Calculated properties

yttrium iron garnet (Y$_{3}$Fe$_{5}$O$_{12}$) | HSE06 hybrid DFT | sizes of the largest moments within atomic spheres (Fe) 4.03 μB; vs experimental value: ordered moment 3.75 μB (garnet, for Fe, octahedral (a) site, polarized neutron diffraction)
Rb$_{2}$MnSbF$_{6}$ [I4/mmm, No. 139] | HSE06 hybrid DFT | sizes of the largest moments within atomic spheres (Mn) 4.16 μB | sizes of the largest moments within atomic spheres (Sb) 0.17 μB
Sr$_{2}$BiCoO$_{6}$ [I4/m, No. 87] | HSE06 hybrid DFT | sizes of the largest moments within atomic spheres (Co) 3.03 μB | sizes of the largest moments within atomic spheres (O) 0.12 μB
Na$_{2}$Ni$_{5}$O$_{10}$ [P$\bar{1}$, No. 2] | HSE06 hybrid DFT | sizes of the largest moments within atomic spheres (Ni) 1.69 μB
Ra$_{2}$TaMoO$_{6}$ [Fm$\bar{3}$m, No. 225] | HSE06 hybrid DFT | sizes of the largest moments within atomic spheres (Mo) 1.70 μB
K2Cu(CO3)2 [Fdd2] | HSE06 hybrid DFT | sizes of the largest moments within atomic spheres (Cu) 0.74 μB
NiMoO4·H2O [C2/c] | HSE06 hybrid DFT | sizes of the largest moments within atomic spheres (Ni) 1.71 μB
Li$_{7}$UO$_{6}$ [R3, No. 146] | HSE06 hybrid DFT | sizes of the largest moments within atomic spheres (U) 0.88 μB
La$_{5}$Rh$_{2}$O$_{12}$ [C2/m, No. 12] | HSE06 hybrid DFT | sizes of the largest moments within atomic spheres (Rh) 0.76 μB | sizes of the largest moments within atomic spheres (O) 0.15 μB
K$_{2}$TlTiBr$_{6}$ [P$\bar{1}$, No. 2] | HSE06 hybrid DFT | sizes of the largest moments within atomic spheres (Ti) 0.87 μB
C$_{11}$H$_{15}$CuN$_{3}$O$_{5}$ [P$\bar{1}$, No. 2] | HSE06 hybrid DFT | sizes of the largest moments within atomic spheres (Cu) 0.73 μB
CoP$_{2}$O$_{7}$ [P$\bar{1}$, No. 2] | HSE06 hybrid DFT | sizes of the largest moments within atomic spheres (Co) 0.95 μB
Sr$_{2}$Mn$_{3}$O$_{8}$ [C2/m, No. 12] | HSE06 hybrid DFT | sizes of the largest moments within atomic spheres (Mn) 2.65 μB
Ba$_{2}$SbO$_{5}$ [Pnma, No. 62] | HSE06 hybrid DFT | sizes of the largest moments within atomic spheres (O) 0.40 μB
CaNi2O4 [C2/c] | HSE06 hybrid DFT | sizes of the largest moments within atomic spheres (Ni) 0.92 μB | sizes of the largest moments within atomic spheres (O) 0.11 μB
FeBr$_{3}$ [R$\bar{3}$, No. 148] | HSE06 hybrid DFT | sizes of the largest moments within atomic spheres (Fe) 4.06 μB | sizes of the largest moments within atomic spheres (Br) 0.21 μB; vs experimental value: ordered moment 4.9 μB (single crystal, for Fe, 4.8 K, single-crystal neutron diffraction)
Ba3ScTi2O8 [P-3m1] | HSE06 hybrid DFT | sizes of the largest moments within atomic spheres (Ti) 0.25 μB | sizes of the largest moments within atomic spheres (Sc) 0.11 μB
CsPaOsO6 [Imma] | HSE06 hybrid DFT | sizes of the largest moments within atomic spheres (Os) 0.73 μB
rhombohedral B$_{13}$N$_{2}$ | HSE06 hybrid DFT | sizes of the largest moments within atomic spheres (B) 0.18 μB
Ni$_{5}$PtSe$_{8}$ [F$\bar{4}$3m, No. 216] | HSE06 hybrid DFT | sizes of the largest moments within atomic spheres (Ni) 1.17 μB | sizes of the largest moments within atomic spheres (Pt) 0.45 μB | sizes of the largest moments within atomic spheres (Se) 0.13 μB
Cr$_{3}$SeI$_{6}$Br [P3m1, No. 156] | HSE06 hybrid DFT | sizes of the largest moments within atomic spheres (Cr) 3.11 μB | sizes of the largest moments within atomic spheres (Se) 0.28 μB | sizes of the largest moments within atomic spheres (I) 0.10 μB
Ag$_{3}$HgBr$_{2}$F$_{6}$ [C2/m, No. 12] | HSE06 hybrid DFT | sizes of the largest moments within atomic spheres (Ag) 0.56 μB | sizes of the largest moments within atomic spheres (Br) 0.22 μB
clinopyroxene NaGe$_{2}$VO$_{6}$ | HSE06 hybrid DFT | sizes of the largest moments within atomic spheres (V) 1.52 μB
quadruple perovskite Fe4Cu3TmO12 [Im-3, no. 204] | HSE06 hybrid DFT (remark: 4f moments left out) | sizes of the largest moments within atomic spheres (Fe) 3.97 μB
Ra$_{4}$YbMn$_{3}$O$_{12}$ [R$\bar{3}$m, No. 166] | HSE06 hybrid DFT | sizes of the largest moments within atomic spheres (Mn) 2.58 μB | sizes of the largest moments within atomic spheres (Yb) 0.99 μB | sizes of the largest moments within atomic spheres (O) 0.14 μB
Li$_{2}$CaMnI$_{6}$ [R3, No. 146] | HSE06 hybrid DFT | sizes of the largest moments within atomic spheres (Mn) 4.63 μB
NaTlFe$_{2}$Cl$_{8}$ [C2/m, No. 12] | HSE06 hybrid DFT | sizes of the largest moments within atomic spheres (Fe) 3.94 μB | sizes of the largest moments within atomic spheres (Cl) 0.15 μB
C$_{12}$H$_{22}$Cl$_{2}$CoN$_{2}$O$_{12}$ [P$\bar{1}$, No. 2] | HSE06 hybrid DFT | sizes of the largest moments within atomic spheres (Co) 2.66 μB
Rb$_{7}$N$_{12}$Cl [R$\bar{3}$, No. 148] | HSE06 hybrid DFT | sizes of the largest moments within atomic spheres (N) 0.16 μB
Co$_{3}$Mn$_{3}$Ti$_{2}$O$_{16}$ [Cm, No. 8] | HSE06 hybrid DFT | sizes of the largest moments within atomic spheres (Mn) 2.63 μB | sizes of the largest moments within atomic spheres (Co) 1.00 μB | sizes of the largest moments within atomic spheres (O) 0.12 μB
CrVAsO$_{6}$ [P4$_{2}$nm, No. 102] | HSE06 hybrid DFT | sizes of the largest moments within atomic spheres (Cr) 2.40 μB | sizes of the largest moments within atomic spheres (V) 0.82 μB
Tl$_{4}$MoF$_{7}$ [C2/m, No. 12] | HSE06 hybrid DFT | sizes of the largest moments within atomic spheres (Mo) 1.72 μB